## hexagonal Mg2Zr3Rh3 intermetallic (space group P63/mcm, No. 193)
r2SCAN results
elastic modulus c11: 181 GPa
elastic modulus c12: 111 GPa
elastic modulus c13: 91.2 GPa
elastic modulus c33: 192 GPa
elastic modulus c44: 30.8 GPa

## amorphous Y40O60, Y-site W (W_{Y}), site-to-site average
HSE06 results
remark: this method missed its lab check; a learned potential made the glass; only 2 of 5 sites gave a value
vertical charge transition level above the VBM, charge +1 to 0: 4.96 eV
vertical charge transition level below the CBM, charge +1 to 0: 0.16 eV

## monoclinic CrPSeS3 (space group C2/m, No. 12), T = 300 K
r2SCAN+rVV10 results
third-order force as a percentage of the second-order force for classical thermal displacements: 16
100 × τ_4ph⁻¹/τ_total⁻¹ for heat-carrying modes: 4
percentage contribution of tunneling to thermal conductivity: 1

## Mg2TiN2 (space group P-3m1)
r2SCAN+rVV10 results
shear modulus μ: 73 GPa
Young modulus: 185 GPa

## hexagonal tantalum gallium boride Ta3GaB2 (space group P63/mmc, No. 194)
r2SCAN results
interband imaginary permittivity ε″ at 0.5 eV: 41
interband imaginary permittivity ε″ at 0.75 eV: 39
interband imaginary permittivity ε″ at 1 eV: 26
interband imaginary permittivity ε″ at 1.25 eV: 21
interband imaginary permittivity ε″ at 1.5 eV: 23
interband imaginary permittivity ε″ at 2 eV: 23

## cubic titanium tin oxide Ti3SnO8 (space group P-43m, No. 215)
r2SCAN results
average volume per atom: 9.8 Å3/atom

## amorphous Zr66.7Fe16.6Ni16.6
r2SCAN results
remark: a learned potential made the glass
mass density: 7.01 g/cc

## MgV2O6(10-1) (C2/m) on top of CaF2(110) (Fm-3m), coincidence cell 4
r2SCAN+rVV10 results
ideal work of separation (W_sep): 0.637 J/m2
shortest nearest-neighbour distance across the interface: 1.92 Å
interface dipole potential: 1.25 eV

## monoclinic Ag2Mo3Te3O16 (space group C2, No. 5)
r2SCAN results
net spin moment: 0.00 μB per atom

## UAuSb2 (space group P4/nmm)
r2SCAN results
electronic density of states N(E_F) with SO coupling: 0.50 per eV per atom

## PbO2 (space group I41/amd), +1% biaxial strain in the (100) plane
WC results
average volume per atom: 17.2 Å3/atom
experiment: unstrained PbO2 (P42/mnm): volume 13.88 Å³/atom (diffraction)

## monoclinic Cr(BF4)2 (space group C2/m, No. 12)
r2SCAN + SOC results
orbital magnetic moment of chromium with spins along the b axis: -0.036 μ_B
Cr orbital magnetic moment (spin quantization axis along [2 0 −3]): -0.025 μ_B

## tetragonal potassium calcium tantalum oxide K2CaTa2O7 (space group I4/mmm, No. 139)
r2SCAN results
energy separation between the two highest valence bands: 0.00 eV

## C6H8CdN10S2 (space group P21/c)
r2SCAN+rVV10 results
average QTAIM atomic volume of Cd: 15.2 Å3
average QTAIM atomic volume of C: 9.3 Å3
average QTAIM atomic volume of N: 14.5 Å3
average QTAIM atomic volume of H: 4.4 Å3
average QTAIM atomic volume of S: 28.0 Å3

## HfNbAl4 (space group F-43m)
r2SCAN results
bare intraband plasma frequency ħω_p: 4.06 eV
lowest bulk plasmon energy: 17.26 eV
opaque-surface solar absorptance α_sol: 44 %
daylight transmittance of a 10 nm film: 18 %
average imaginary part of the interband relative permittivity (800–2500 nm): 34

## hexagonal holmium osmium boride HoOs3B2 (space group P6/mmm, No. 191)
r2SCAN results
ρ: 15.84 g/cc
electronic density of states at the Fermi level N(E_F): 0.459 per eV per atom